Task: estimate the HSE03 result for Nb2CSTe (Cm).
Answer: computed band-gap energy 0.00 eV

Task: estimate the r2SCAN meta-GGA result for Ba3SrTi4O12 (I4mm).
Answer: electron density-of-states effective mass 1.3 m0, N_c at 300 K 3.7e+19 cm^-3, energy difference between the first and second conduction bands 0.32 eV, hole mass 1.5 m0, m*_DOS,h 3.0 m0 and N_v at 300 K 1.3e+20 cm^-3

Task: estimate the r2SCAN+rVV10 result for Na2(NH3)2B12H12 (P-3m1).
Answer: B_0 17 GPa

Task: estimate the r2SCAN meta-GGA result for La6Mg5Sn (Cmmm).
Answer: σ_abs/V for a small spherical nanoparticle in water at λ = 400–700 nm 18 μm²/μm³ and σ_abs/V for a small spherical nanoparticle in water at λ = 700–1350 nm 4.5 μm²/μm³

Q: What does r2SCAN+rVV10 give for Sb4SiS8 (No. 216)?
A: The net magnetic moment μ is 0.00 Bohr magnetons per atom.

Task: estimate the HSE06 hybrid DFT result for InGa5ScN7 (No. 160).
Answer: computed band-gap energy 2.20 eV

Task: estimate the r2SCAN meta-GGA result for V6MoSi (No. 200).
Answer: G 74.6 GPa, modulus of elasticity 200 GPa, negative ratio of transverse to axial strain 0.34, crystal density 6.66 g/cm³, hydrostatic bulk modulus 206 GPa and A_U 0.00

Task: estimate the PET-OMAD-S (machine-learned potential) result for the neutral Pd vacancy in LaPdGaN (No. 129) (32-atom supercell, elemental reference states).
Answer: defect formation enthalpy ΔH_f 1.81 eV

Q: What does r2SCAN meta-GGA give for Yb3Rh2H12 (No. 164)?
A: The ΔE_hull is 0.0 meV per atom, the cohesive energy E_c is 3.22 eV/atom, the crystal density is 7.46 g/cm³ and the formation energy per atom including spin-orbit coupling is -0.571 eV/atom.

Task: estimate the DFT (PBE) result for CoPt3 (No. 221) (remark: in its own antiferromagnetic order).
Answer: net magnetic moment μ 0.00 Bohr magnetons per atom
In the lab, it shows a saturation moment per atom of 0.7 μB.

Q: What does r2SCAN meta-GGA give for LaTi2Rh2 (No. 139)?
A: The V_zz at the La nucleus is 2.87 ×10²¹ V/m², the La quadrupolar asymmetry parameter η_Q is 0.00, the magnitude of C_Q(La) is 14.3 MHz, the max. NQR freq. (La) is 3.06 MHz, the V_zz at the Ti nucleus is 4.14 ×10²¹ V/m² and the Ti quadrupolar asymmetry parameter η_Q is 0.00.

Task: estimate the rVV10 result for Ti2SSeTe2 (No. 156) ((0001) biaxial strain, ε = -1.2%).
Answer: softest optical mode frequency at q = 0 (negative if unstable) 22.53 cm-1

Task: estimate the PET-OMat-S (machine-learned potential) result for Mg2HfZrRh2Ga2 (P-4m2).
Answer: C44 50.27 GPa, Voigt-Reuss-Hill Poisson ratio ν_VRH 0.356, longitudinal sound speed in the polycrystalline material 4.567 km/s, transverse elastic wave velocity in the polycrystal 2.162 km/s and Debye temperature from elastic constants 279.4 K

Task: estimate the r2SCAN meta-GGA result for Ru4Rh (No. 87).
Answer: density of states within about 0.2 eV of the Fermi energy 0.958 states/eV per atom

Q: What does r2SCAN meta-GGA give for tetragonal samarium orthovanadate (No. 141) (at 300 kelvin)?
A: The κ_L is 8.9 W/m·K, the isotopically pure lattice thermal conductivity is 9.0 W/m·K, the κ_L at 100 nm grain size is 5.9 W/m·K, the lattice thermal diffusivity is 4.1 mm²/s, the isochoric heat capacity Cv is 2.20 MJ/(m³ K) and the heat-capacity-weighted relative anharmonic linewidth (% of phonon frequency) is 2.0.

Task: estimate the r2SCAN+rVV10 result for demicheleite-(I) (BiSI) (Pnma).
Answer: V_zz at the Bi nucleus -32.1 ×10²¹ V/m², Bi quadrupolar asymmetry parameter η_Q 0.25, magnitude of C_Q(Bi) 328 MHz, max. NQR freq. (Bi) 54.4 MHz, V_zz at the S nucleus -5.65 ×10²¹ V/m² and S quadrupolar asymmetry parameter η_Q 0.71

Q: What does DFT (PBEsol) give for Hf2PtSi2 (No. 12)?
A: The B_0 is 181 GPa.

Task: estimate the MACE-MPA-0 (machine-learned potential) result for MoRuIrO6 (No. 164).
Answer: mean atomic volume 10.1 Å3/atom

Task: estimate the r2SCAN meta-GGA result for SrY7 (Fm-3m).
Answer: electron population outside the atomic regions per formula unit 0.37

Q: What does DFT-LDA give for L10 FeNi?
A: The heat of formation is -0.04 eV/atom.

Q: What does r2SCAN meta-GGA give for Y2Co2GeC (No. 71)?
A: The per-atom electron population of the occupied Ge(4p) states is 3.2, the germanium 4p band centre (filled states only, Fermi level at zero) is -3.46 eV, the per-atom electron population of the occupied C(2p) states is 3.4 and the carbon 2p band centre (filled states only, Fermi level at zero) is -3.96 eV.

Q: What does r2SCAN meta-GGA give for Mg2ZnWN4 (No. 121)?
A: The refractive index n_⊥ for polarisation normal to c is 2.346 and the refractive index n_c (E ∥ c) is 2.150.

Q: What does DFT (PBEsol) give for Y2InC (No. 166) (remark: doubtful: the average over energy may be far from the value at the Fermi level itself, and can even change the other way)?
A: The density of states within about 0.2 eV of the Fermi energy is 0.743 states/eV per atom.

Q: What does RPBE give for La5Sb3 (No. 193) (compare: mixture)?
A: The V_0 (RPBE) is 33.97 Å3/atom, the RPBE formation energy is -0.999 eV/atom and the maximum local magnetic moment (RPBE) is 0.00 Bohr magnetons.
Experiment gives it a formation enthalpy of -853.7 kJ/mol (300 K, direct-reaction isoperibol calorimetry).